Computed values

PET-OMAD-S (machine-learned potential) run on GaIn2BAs4 in P3m1, No. 156 finished: volume = 23.1 Å³ per atom
r2SCAN run on Mg4Al3Ru(HPO4)4(PO4)4·8H2O in P1, No. 1 finished: shear modulus = 31 GPa, Young's modulus = 76 GPa
r2SCAN run on VNiSi (1 0 0) in Pnma, No. 62, terminated by V over Ni finished: work function = 3.66 eV
r2SCAN run on Na3AuO2 in P42/mnm finished: volume = 17.7 Å³ per atom [experiment: volume = 17.97 Å³/atom (diffraction)]
r2SCAN run on Ba2Mg12In7 in P-3, No. 147 finished: resistivity times mean free path along worst axis = 32.6 ×10⁻¹⁶ Ω m²
perturbation theory (r2SCAN) run on wurtz-stannite Cu2CdSiS4 finished: electronic permittivity, as AMSET was given it = 6.7
r2SCAN run on MgRhTeO6 in P-31c finished: sizes of spin moments (with spin-orbit coupling, Rh) = 0.44 μB, net spin moment (with spin-orbit coupling) = 0.98 μB per formula unit
r2SCAN with HSE06 band edges run on alpha-iron tetraphosphide, silicon substitutional on phosphorus (Si(P)), Wyck. 4e, frac. coords 0.49 0.22 0.97, defect's lowest-energy growth limit finished: formation energy with Fermi level in mid gap = 0.42 eV
r2SCAN run on Hf2CoCuGe2 in P3m1, No. 156 finished: absorption of a small sphere in water (400 to 700 nm) = 9.6 μm²/μm³, absorption of a small sphere in water (700 to 1350 nm) = 3.1 μm²/μm³
r2SCAN run on FePd2 (1 0 1) in I4/mmm, No. 139, terminated by half a plane of Fe over Pd finished: moment within spheres of topmost atoms (Fe) = 3.31 μB, moment within spheres of topmost atoms (Pd) = 0.34 μB
PET-MAD-S 1.6 (machine-learned potential) run on CuPtAg4 in C2/m, No. 12 finished: bulk modulus = 116 GPa
r2SCAN+rVV10 run on La2HgS4 in C2/m, No. 12 finished: mean electron effective mass = 1.10 electron masses
HSE06 run on SrSi7N10 (1 0 0) in Pc, No. 7, terminated by half a plane of Sr over N, from the bulk band edges finished: surface ionization energy = 6.21 eV
GW (G0W0@r2SCAN) run on sulvanite Cu3NbSe4 in P-43m finished: quasiparticle weight at valence top = 0.72, quasiparticle weight at conduction bottom = 0.74
r2SCAN run on ScCrP in P-62m, No. 189 finished: mean Bader basin volume (Sc) = 10.5 Å³, mean Bader basin volume (Cr) = 13.3 Å³, mean Bader basin volume (P) = 21.4 Å³
r2SCAN with HSE06 band edges run on Bi2O2(SO4) in C2/c, Ni on Bi's site (remark: further charges may be stable) finished: unpaired electrons (charge +1) = 2, unpaired electrons (charge 0) = 1, unpaired electrons (charge -1) = 2, unpaired electrons (charge -2) = 1, unpaired electrons (charge -3) = 0.00
r2SCAN run on KPuO(AsO4) in C2/c, No. 15 finished: effective density of valence states at 300 K = 9.2e+20 per cm³, distance to the next valence band of its spin = 0.21 eV, distance to the valence top of the other spin = 1.73 eV
r2SCAN run on MnAu6In in C2/m, No. 12 finished: site moments (Mn) = 4.34 μB
r2SCAN with HSE06 band edges run on SrGaTaO5 in C2/c, No. 15, lanthanum substitutional on strontium (La(Sr)) (remark: further charges may be stable) finished: zero phonon line (hole capture at charge 0) = 4.80 eV, relaxation energy (hole capture at charge 0) = 0.78 eV, mean phonon energy (hole capture at charge 0) = 86 meV, lower bound on the Huang Rhys factor (hole capture at charge 0) = 9.0, classical barrier to nonradiative capture (hole capture at charge 0) = 5.19 eV, emission peak if radiative (hole capture at charge 0) = 4.02 eV
r2SCAN run on strontium titanium trioxide in P21/m, No. 11 finished: vibrational free energy (50 K) = 65 meV/atom, vibrational free energy (100 K) = 63 meV/atom, vibrational free energy (200 K) = 52 meV/atom, vibrational free energy (298 K) = 34 meV/atom, vibrational free energy (600 K) = -58 meV/atom, vibrational free energy (1000 K) = -235 meV/atom
HSE06 run on FeTe3O7Br in P21/c finished: calculated band gap = 2.81 eV
r2SCAN run on Ti2Rh3Zn in P4/mmm, No. 123 finished: permittivity at 633 nm (ε1) = 10, permittivity at 633 nm (ε2) = 18
r2SCAN+D3(BJ) run on BiPSe2I2 in Pm, No. 6 finished: lattice constant a = 6.837 Å, lattice constant b = 3.997 Å, lattice constant c = 7.189 Å, density = 5.520 g/cm³, mean distance to the nearest neighbour = 2.703 Å, β of the conventional cell = 93.86 °
PBEsol run on Sr2AsI in R-3m, No. 166 finished: hole mass (harmonic mean over directions) = 0.571 m_e, shear modulus (Hill average) = 18.08 GPa, Young's modulus (Hill average) = 45.01 GPa, elastic constant C11 = 59.15 GPa, elastic constant C12 = 17.00 GPa